## KRbNa2Se2 [P4mm]
PBEsol results
bulk modulus K: 21 GPa

## lanthanum molybdenum sulfide (LaMo6S8) [R-3]
r²SCAN results
bulk modulus K: 89 GPa

## EuCd2 [Imma]
PBEsol results
bulk modulus K: 40 GPa

## La2PtAu [R3m]
PBEsol results
bulk modulus K: 71 GPa

## CsNaCdS2 [I-4m2]
r2SCAN+rVV10 results
bulk modulus K: 27 GPa

## Hf3TiZn4 [Im-3m]
PBEsol results
bulk modulus K: 127 GPa

## manganese fluorosilicate (MnSiF6) [R-3]
r2SCAN+U results
bulk modulus K: 27 GPa

## Zr3Fe2Au [P4/mmm]
EAM (force field) results
bulk modulus K: 136 GPa

## BaTiSi3O9 [P-6c2], with r2SCAN cell and atomic positions
RPA results
bulk modulus K: 122 GPa
expt.: bulk modulus = 117.9 GPa (benitoite, low-pressure hexagonal, single crystal, single-crystal X-ray diffraction compression)

## La2Zn4GaSi3 [P-4m2]
r²SCAN results
bulk modulus K: 86 GPa

## Lu2SbTe [R-3m]
r2SCAN+rVV10 results
bulk modulus K: 70 GPa

## PaCuC2 [P4/nmm]
r²SCAN results
bulk modulus K: 217 GPa